r2SCAN run on CaMgPdGe₂ [I-4m2] finished: λ at the reflectance dip = 740 nm, reflectance R(λ_dip) = 39 %
r2SCAN run on thortveitite-type indium disilicate finished: average static dielectric constant = 8.6, mean polar optical phonon energy = 67 meV, ⟨ħω_ph⟩ = 57 meV
r2SCAN run on Ca₂Ni₄InSb₃ [P-4m2] finished: N_3d(EF) of Ca in states/(eV·Ca atom) = 0.36, N_3d(EF) of Ni in states/(eV·Ni atom) = 0.63, N_5s(EF) of In in states/(eV·In atom) = 0.058, N_5p(EF) of In in states/(eV·In atom) = 0.38, N_5s(EF) of Sb in states/(eV·Sb atom) = 0.032, N_5p(EF) of Sb in states/(eV·Sb atom) = 0.42
HSE06 run on IGZO [P2/m], vacancy–vacancy defect pair (V_Zn–V_Zn), an ordered alloy (remark: v_Zn–v_Zn(-4) may not be converged; v_Zn–v_Zn can rearrange into a lower defect; shallow levels aren't counted) finished: lowest stable charge state q_min = -4 e
N12 run on V₂Al [Fmmm] finished: volume per atom = 13.4 Å³/atom
r²SCAN+U run on CsV₂WO₈ [P-3m1] finished: electric field gradient (EFG) Vzz at cesium nuclei = 1.05 ×10²¹ V/m², Cs quadrupolar asymmetry parameter ηQ = 0.00, magnitude of CQ(Cs) = 0.087 MHz, highest ν_NQR(Cs) = 0.019 MHz, electric field gradient (EFG) Vzz at vanadium nuclei = -1.85 ×10²¹ V/m², V quadrupolar asymmetry parameter ηQ = 0.00
PBEsol run on HgTl₂PbCl₄ [C2/m] finished: bulk elastic modulus = 19 GPa
r2SCAN run on Ni₂RhS₄ [P-1] finished: elastic constant C44 = 70.8 GPa, elastic constant C55 = 57.4 GPa, elastic constant C66 = 65.4 GPa, elastic constant C14 = -16.3 GPa, elastic constant C15 = 18.4 GPa, elastic constant C16 = 1.6 GPa
r2SCAN run on ordered Sr₀.₅Ca₀.₅CuAs [P-3m1] finished: bulk elastic modulus = 67 GPa
r²SCAN and PBEsol+U run on BiGaCr₂S₆ [P2₁/m] finished: ωLO,max = 420 cm-1
r2SCAN run on CsCd4P3 [P4/mmm] finished: electron effective mass m* = 0.26 m0
r²SCAN+rVV10 with HSE06 band edges run on MgTe₂(100) (Pa-3) deposited on CaO₂(001) (I4/mmm) finished: VBO (MgTe₂ − CaO₂) = 1.22 eV, CBO (MgTe₂ − CaO₂) = -2.15 eV
HSE06 run on nickel oxide [R-3m] finished: calculated energy band gap = 4.52 eV [measured: band gap 4.0 eV (powder, O K-edge x-ray emission and absorption)]
r²SCAN+rVV10 run on BaLaAgTeSe₂ [Cmcm] finished: electric field gradient (EFG) Vzz at silver nuclei = 2.44 ×10²¹ V/m², Ag quadrupolar asymmetry parameter ηQ = 0.48, electric field gradient (EFG) Vzz at barium nuclei = -4.64 ×10²¹ V/m², Ba quadrupolar asymmetry parameter ηQ = 0.22, magnitude of CQ(Ba) = 26.5 MHz, highest ν_NQR(Ba) = 13.3 MHz
r2SCAN run on Sc5ZrC4 [C2/m] finished: elastic constant C44 = 74.0 GPa, elastic constant C55 = 70.3 GPa, elastic constant C66 = 95.1 GPa, elastic constant C15 = -2.4 GPa, elastic constant C25 = -4.5 GPa, elastic constant C35 = -2.1 GPa
HSE06 run on m-hafnium oxide, silicon–calcium defect pair (Si_Hf–Ca_Hf) (remark: the host may rearrange around Ca_Hf–Si_Hf(0)) finished: μ_spin(q = 0) = 0 Bohr magnetons
r²SCAN+rVV10 shifted to the HSE06 gap run on CaSbCl₆ [C2/m] finished: static refractive index n(0) = 2.37, optical permittivity ε_opt = 5.61, refractive index at 589 nm = 1.92, long-wavelength refractive-index anisotropy = 0.523, birefringence Δn at 589 nm = 0.230, energy at which direct absorption first reaches 1 per micrometre = 0.96 eV
r²SCAN+SOC run on BiBrCl₂ [Cm] finished: r2SCAN-calculated gap including spin-orbit effects = 2.40 eV
r²SCAN+U run on FeCrV₄O₁₂ [C2], at 600 K finished: median free path of the heat carriers = 15 nm, median heat-carrier speed = 3.1 km s⁻¹, median τ of heat-carrying phonons = 3.8 ps
r²SCAN shifted to the HSE06 gap run on Ra2EuBiO6 [R-3] finished: static refractive index n(0) = 1.98, optical permittivity ε_opt = 3.91, refractive index at 589 nm = 2.02, long-wavelength refractive-index anisotropy = 0.024, birefringence Δn at 589 nm = 0.035, Abbe no. = 29
r2SCAN run on ZrRuC [P-62m] finished: electric field gradient (EFG) Vzz at zirconium nuclei = -1.42 ×10²¹ V/m², Zr quadrupolar asymmetry parameter ηQ = 0.43, magnitude of CQ(Zr) = 6.04 MHz, highest ν_NQR(Zr) = 1.75 MHz, electric field gradient (EFG) Vzz at ruthenium nuclei = 1.58 ×10²¹ V/m², Ru quadrupolar asymmetry parameter ηQ = 0.57
r²SCAN+U run on SrMo₀.₂₅Ru₀.₇₅O₃ [Pm-3m], randomly mixed alloy finished: average magnitude of the local Ru spin moment (atomic spheres) = 0.96 Bohr magnetons, average magnitude of the local Mo spin moment (atomic spheres) = 0.47 Bohr magnetons, average magnitude of the local O spin moment (atomic spheres) = 0.11 Bohr magnetons
G₀W₀@r²SCAN run on pyrite-type platinum diphosphide, start: r²SCAN finished: minimum direct G0W0 band gap (r2SCAN starting point) = 2.05 eV, energy difference between the lowest direct and fundamental quasiparticle gaps (G₀W₀, r²SCAN starting point) = 0.40 eV
rMS-RPBEl run on ordered Cu₂HgSnSe₀.₅S₀.₅Te₃ [Cm] finished: calculated energy band gap = 0.00 eV